DFT results

ordered ScIn0.8Ga0.2 (P4/mmm) was studied in OFR2, where its density of states N(E) averaged over approximately EF ± 0.2 eV equals 0.877 states/eV per atom.
Ta5W4Ru (P4/mmm) was studied in PBEsol, where its density of states N(E) averaged over approximately EF ± 0.2 eV equals 0.495 states/eV per atom, its G_VRH equals 97.71 GPa, its isotropic Young's modulus in the Voigt–Reuss–Hill (VRH) scheme equals 261.3 GPa, its elastic modulus C11 equals 418.6 GPa, its elastic modulus C12 equals 198.6 GPa and its elastic modulus C13 equals 185.4 GPa.
Within HSE06, the (11-20) surface of ScAuSi (P-6m2) (6.3 Å film) is found to have a density of states N(E) averaged over approximately EF ± 0.2 eV of 0.320 states/eV per atom.
Within r²SCAN, V2SiGe (Pmc21) (on the lattice of Ti2SiGe) is found to have a density of states N(E) averaged over approximately EF ± 0.2 eV of 0.996 states/eV per atom.
W2Ti (Cmmm) was studied in PBEsol, where its density of states N(E) averaged over approximately EF ± 0.2 eV equals 1.091 states/eV per atom, its directionally averaged bare plasma frequency equals 6.841 eV and its bulk resistivity × MFP, directional mean equals 5.888 10⁻¹⁶ Ω m².
Within r2SCAN+rVV10, CoNiCuSn2 (P3m1) is found to have a density of states N(E) averaged over approximately EF ± 0.2 eV of 0.541 states/eV per atom.
The (100) surface of TaRh (Pmma) (20.4 Å film) was studied in HSE06, where its density of states N(E) averaged over approximately EF ± 0.2 eV equals 0.560 states/eV per atom.
IrPtGe2Si2 (R-3m) was studied in HSE06, where its density of states N(E) averaged over approximately EF ± 0.2 eV equals 0.164 states/eV per atom.
Within optB88-vdW, WGe2 (Fddd) (on the lattice of TiGe2) is found to have a density of states N(E) averaged over approximately EF ± 0.2 eV of 0.430 states/eV per atom.
Within WC, RuIr5 (Cmmm) is found to have a density of states N(E) averaged over approximately EF ± 0.2 eV of 0.874 states/eV per atom.
Within r2SCAN+D3(BJ), Nb5Se4 (I4/m) is found to have a density of states N(E) averaged over approximately EF ± 0.2 eV of 0.510 states/eV per atom.
Within HSE06, a (010) slab of Mo3GeSi5 (Imm2) (14.4 Å film) is found to have a density of states N(E) averaged over approximately EF ± 0.2 eV of 0.281 states/eV per atom.
Within optB86b-vdW, In4GaN3As2 (R3m) is found to have a density of states N(E) averaged over approximately EF ± 0.2 eV of 0.182 states/eV per atom.
Within r²SCAN, MnPd2In (Fm-3m) (+1.5% biaxial strain in the (001) plane) is found to have a density of states N(E) averaged over approximately EF ± 0.2 eV of 0.420 states/eV per atom, a mean Fermi velocity ⟨vF⟩ of 8.378 10⁵ m/s, an electron spin polarization in an energy window around EF of -18.94 %, a largest on-site spin moment of 4.313 Bohr magnetons, a strain energy Es of 0.974 meV atom⁻¹ and a mean biaxial stress (tension positive) of 0.720 GPa. In experiments on unstrained MnPd2In (Fm-3m), the ordered moment is 4.3 μB (powder, for Mn, neutron diffraction).
W2Mo3Ni (Pmmm) was studied in r2SCAN-L, where its density of states N(E) averaged over approximately EF ± 0.2 eV equals 1.047 states/eV per atom.
Within r2SCAN+SOC, the (110) surface of PtPd4Cu4 (I4/mmm) (11.4 Å film) is found to have a density of states N(E) averaged over approximately EF ± 0.2 eV of 0.776 states/eV per atom.
The (001) surface of CrPdAs (Pnma) (7.5 Å film) was studied in HSE06, where its density of states N(E) averaged over approximately EF ± 0.2 eV equals 0.398 states/eV per atom and its electron spin polarization in an energy window around EF equals 26.81 %.
Within AM05, Mn5Si (Cmmm) (at 8 GPa) is found to have a density of states N(E) averaged over approximately EF ± 0.2 eV of 1.220 states/eV per atom, an electron spin polarization in an energy window around EF of 41.90 % and a largest on-site spin moment of 2.049 Bohr magnetons.
Within LDA, Sr2Au4AgSn3 (P-4m2) (+2% biaxial strain in the (001) plane) is found to have a density of states N(E) averaged over approximately EF ± 0.2 eV of 0.363 states/eV per atom.
Within HSE06, Y2AuCu (Fm-3m) is found to have a density of states N(E) averaged over approximately EF ± 0.2 eV of 0.396 states/eV per atom and a mean Fermi velocity ⟨vF⟩ of 6.230 10⁵ m/s.
Within r²SCAN, MoSi2C3 (I-4m2) is found to have a density of states N(E) averaged over approximately EF ± 0.2 eV of 0.506 states/eV per atom, a G_VRH of 94.28 GPa, an isotropic Young's modulus in the Voigt–Reuss–Hill (VRH) scheme of 247.6 GPa, an elastic modulus C11 of 370.5 GPa, an elastic modulus C12 of 105.4 GPa and an elastic modulus C13 of 165.1 GPa.
Within MGGAC, CaLaPdZn2 (Imm2) is found to have a density of states N(E) averaged over approximately EF ± 0.2 eV of 0.682 states/eV per atom.
Within HSE06, ordered Ta0.5Nb0.5Au (P4/mmm) (remark: doubtful) is found to have a density of states N(E) averaged over approximately EF ± 0.2 eV of 0.494 states/eV per atom and a mean Fermi velocity ⟨vF⟩ of 5.774 10⁵ m/s.
Within HSE06, LaZrNi2Ge2 (P-3m1) is found to have a density of states N(E) averaged over approximately EF ± 0.2 eV of 0.325 states/eV per atom.
A (010) slab of WSi2C3 (Imm2) (9.6 Å film) was studied in r2SCAN+SOC, where its density of states N(E) averaged over approximately EF ± 0.2 eV equals 0.230 states/eV per atom.
A (11-20) slab of BaLa2Co (P-3m1) (10.1 Å film) was studied in HSE06, where its density of states N(E) averaged over approximately EF ± 0.2 eV equals 0.999 states/eV per atom.
NbCrN (P4/nmm) (+1.6% biaxial strain in the (100) plane, other dimensions held) was studied in revTPSS, where its density of states N(E) averaged over approximately EF ± 0.2 eV equals 0.380 states/eV per atom.
Within r²SCAN, BaInGa3 (I-4m2) (+2% biaxial strain in the (001) plane) is found to have a density of states N(E) averaged over approximately EF ± 0.2 eV of 0.258 states/eV per atom, a strain energy Es of 4.681 meV atom⁻¹ and a mean biaxial stress (tension positive) of 1.458 GPa.
Within rev-vdW-DF2, HfAgSi2 (P4/nmm) (on the lattice of HfCuSi2) is found to have a density of states N(E) averaged over approximately EF ± 0.2 eV of 0.349 states/eV per atom.
MoRu5Si4 (P4/mmm) was studied in PBEsol, where its density of states N(E) averaged over approximately EF ± 0.2 eV equals 0.310 states/eV per atom, its G_VRH equals 123.8 GPa, its isotropic Young's modulus in the Voigt–Reuss–Hill (VRH) scheme equals 324.2 GPa, its elastic modulus C11 equals 528.1 GPa, its elastic modulus C12 equals 145.4 GPa and its elastic modulus C13 equals 177.5 GPa.
Sr2Pd (I4/mcm) was studied in LDA (VWN), where its density of states N(E) averaged over approximately EF ± 0.2 eV equals 0.480 states/eV per atom.
ordered Y2Se0.5Te2.5 (C2/m) (+1.2% biaxial strain in the (010) plane) was studied in PBEsol, where its density of states N(E) averaged over approximately EF ± 0.2 eV equals 0.170 states/eV per atom, its strain energy Es equals 1.858 meV atom⁻¹ and its mean biaxial stress (tension positive) equals 0.783 GPa.